{"formula": "Y2IrNiZn", "sg": "Imm2", "xc": "PBEsol+DMFT", "electronic heat capacity coefficient γ [mJ/(mol K²)]": 7.225}
{"formula": "Nb2BiS6", "sg": "C2/m", "case": "-1% biaxial strain in the (001) plane", "xc": "PBEsol+DMFT", "electronic heat capacity coefficient γ [mJ/(mol K²)]": 3.276}
{"formula": "ZrCoBe", "sg": "Pnma, orthorhombic", "xc": "r2SCAN, harmonic", "ratio of the lowest phonon gap's upper edge to its lower (1 if there is no gap) by r2SCAN": 1.74, "zero-point energy by r2SCAN [meV per atom]": 49.4, "vibrational entropy at 298 K by r2SCAN [J/(mol K)]": 74.4, "harmonic heat capacity per volume at 298 K by r2SCAN [MJ/(m³·K)]": 2.619}
{"formula": "Mo2CrRuN4", "sg": "P-3m1, trigonal", "xc": "PBEsol+DMFT", "electronic heat capacity coefficient γ [mJ/(mol K²)]": 24.944}
{"formula": "Cu2Co8In5Ga", "sg": "I4/mmm", "xc": "PBEsol+DMFT", "electronic heat capacity coefficient γ [mJ/(mol K²)]": 79.63}
{"formula": "Co2Ag3Al3", "sg": "P4/mmm, tetragonal", "xc": "PBEsol+DMFT", "electronic heat capacity coefficient γ [mJ/(mol K²)]": 19.472}
{"formula": "Ni6PtCu5", "sg": "Immm", "xc": "DFT-r2SCAN", "energy above hull [meV/atom]": 85, "cohesive energy [eV/atom]": 4.39, "states at Fermi level [per eV per atom]": 0.85, "unenhanced Sommerfeld coefficient [mJ/(mol K²)]": 24.0, "density [g/cm³]": 10.59, "formation energy with spin-orbit coupling [eV/atom]": 0.029}
{"formula": "Zr6PtGa", "sg": "Pm-3, cubic", "xc": "DFT-r2SCAN", "energy above hull [meV/atom]": 42, "cohesive energy [eV/atom]": 5.80, "states at Fermi level [per eV per atom]": 1.13, "unenhanced Sommerfeld coefficient [mJ/(mol K²)]": 21.20, "density [g/cm³]": 8.27, "formation energy with spin-orbit coupling [eV/atom]": -0.474}
{"formula": "Al-doped NiGa (Al on 2/10 Ga sites)", "xc": "DFT-r2SCAN", "volume change on forming from the elements [%]": -18.3, "heat of formation [eV/atom]": -0.426, "energy above competing phases [eV/atom]": 0.030}
{"formula": "a-Zn23Sn18O59", "xc": "r2SCAN+rVV10", "remark": "a learned potential made the glass", "vibrational entropy at 300 K [k_B per atom]": 2.61, "zero-point energy [meV/atom]": 63.2}
{"formula": "La4Ru2Zn3", "sg": "C2/m, monoclinic", "xc": "DFT-r2SCAN", "energy above hull [meV/atom]": 80, "cohesive energy [eV/atom]": 3.95, "states at Fermi level [per eV per atom]": 0.71, "unenhanced Sommerfeld coefficient [mJ/(mol K²)]": 15.03, "density [g/cm³]": 7.10}
{"formula": "titanium ditelluride (TiTe2)", "sg": "R-3m, rhombohedral", "xc": "r2SCAN+rVV10", "energy above hull [meV/atom]": 39, "cohesive energy [eV/atom]": 4.10, "states at Fermi level [per eV per atom]": 0.41, "unenhanced Sommerfeld coefficient [mJ/(mol K²)]": 2.91, "density [g/cm³]": 5.52, "formation energy with spin-orbit coupling [eV/atom]": -0.788, "experiment": "TiTe2 (P-3m1): cohesive energy = 3.84 eV per atom (heats of formation), formation enthalpy = -50.9 kcal/mol; TiTe2 (hexagonal, P-3m1): density = 6.34 g/cm³"}
{"formula": "CaBi2", "sg": "Cmcm, orthorhombic", "xc": "PBEsol + spin-orbit coupling", "superconducting gap [meV]": 0.12, "London penetration depth [nm]": 74, "coherence length [nm]": 650, "Sommerfeld coefficient with phonon enhancement [mJ/(K² mol of formula units)]": 4.4, "states of both spins at Fermi level [per eV per atom]": 0.40, "plasma energy [eV]": 3.3, "experiment": "Sommerfeld coefficient = 4.11 mJ/(mol K²) (after taking off 0.5 for impurity phases, from 0.9 to 1.8 K, from the heat capacity, on a single crystal)"}
{"formula": "Y2RhGa8", "sg": "P4/mmm", "xc": "DFT-r2SCAN", "energy above hull [meV/atom]": 32, "cohesive energy [eV/atom]": 3.90, "states at Fermi level [per eV per atom]": 0.34, "unenhanced Sommerfeld coefficient [mJ/(mol K²)]": 8.8, "density [g/cm³]": 6.89}
{"formula": "L12 Pt3In", "sg": "Pm-3m, cubic", "xc": "DFT-r2SCAN", "isochoric heat capacity (50 K) [J/(mol K)]": 46.8, "isochoric heat capacity (100 K) [J/(mol K)]": 79.2, "isochoric heat capacity (200 K) [J/(mol K)]": 94.0, "isochoric heat capacity (298 K) [J/(mol K)]": 97.2, "isochoric heat capacity (600 K) [J/(mol K)]": 99.2, "isochoric heat capacity (1000 K) [J/(mol K)]": 99.6}
{"formula": "Bi2Ir", "sg": "Fm-3m", "xc": "PET-OMAD-S (machine-learned potential)", "lowest optical phonon at the zone centre (negative if imaginary) [cm⁻¹]": 111.2, "mean linear thermal expansion coefficient at 300 K [10⁻⁶/K]": 12.01, "mean Grüneisen parameter at 300 K": 2.283, "heat capacity at constant pressure at 300 K [J/(mol K)]": 75.30, "entropy at 298.15 K [J/(mol K)]": 139.98}
{"formula": "CrMoPAs3", "sg": "Cm, monoclinic", "case": "using the WMoPAs3 cell parameters", "xc": "PBEsol+DMFT", "electronic heat capacity coefficient γ [mJ/(mol K²)]": 9.954}
{"formula": "ZrNbMo2", "sg": "P4/mmm, tetragonal", "xc": "DFT-r2SCAN", "energy above hull [meV/atom]": 109, "cohesive energy [eV/atom]": 5.85, "states at Fermi level [per eV per atom]": 1.07, "unenhanced Sommerfeld coefficient [mJ/(mol K²)]": 10.12, "density [g/cm³]": 8.88}
{"formula": "Ba2In2Sn3", "sg": "C2/m, monoclinic", "xc": "DFT-r2SCAN", "energy above hull [meV/atom]": 77, "cohesive energy [eV/atom]": 3.22, "states at Fermi level [per eV per atom]": 0.39, "unenhanced Sommerfeld coefficient [mJ/(mol K²)]": 6.44, "density [g/cm³]": 6.28, "formation energy with spin-orbit coupling [eV/atom]": -0.556}
{"formula": "Au2ZnBi", "sg": "P21/m, monoclinic", "xc": "DFT-r2SCAN", "energy above hull [meV/atom]": 47, "cohesive energy [eV/atom]": 2.74, "states at Fermi level [per eV per atom]": 0.33, "unenhanced Sommerfeld coefficient [mJ/(mol K²)]": 3.12, "density [g/cm³]": 13.61, "formation energy with spin-orbit coupling [eV/atom]": -0.058}
{"formula": "Ir2Ge3", "sg": "R-3c, rhombohedral", "xc": "DFT-r2SCAN", "energy above hull [meV/atom]": 79, "cohesive energy [eV/atom]": 5.42, "states at Fermi level [per eV per atom]": 0.61, "unenhanced Sommerfeld coefficient [mJ/(mol K²)]": 7.20, "density [g/cm³]": 11.11, "formation energy with spin-orbit coupling [eV/atom]": -0.230}
{"formula": "SrZnO2", "sg": "Pnma", "xc": "DFT-r2SCAN", "volume at 300 K [Å³/atom]": 13.94, "density at 300 K [g/cm³]": 5.51, "static bulk modulus [GPa]": 103, "bulk modulus at 0 K [GPa]": 101, "bulk modulus at 300 K [GPa]": 99, "heat capacity at constant pressure at 300 K [J/(mol K)]": 86.4, "experiment": "volume = 13.90 Å³/atom (diffraction)"}
{"formula": "PtGeSe4", "sg": "C2/m, monoclinic", "xc": "r2SCAN+rVV10", "isochoric heat capacity (50 K) [J/(mol K)]": 40.2, "isochoric heat capacity (100 K) [J/(mol K)]": 95.4, "isochoric heat capacity (200 K) [J/(mol K)]": 132.0, "isochoric heat capacity (298 K) [J/(mol K)]": 141.6, "isochoric heat capacity (600 K) [J/(mol K)]": 147.6, "isochoric heat capacity (1000 K) [J/(mol K)]": 148.8}
{"formula": "V8MoCr2", "sg": "C2/m", "xc": "DFT-r2SCAN", "energy above hull [meV/atom]": 37, "cohesive energy [eV/atom]": 4.55, "states at Fermi level [per eV per atom]": 1.25, "unenhanced Sommerfeld coefficient [mJ/(mol K²)]": 32.3, "density [g/cm³]": 6.94}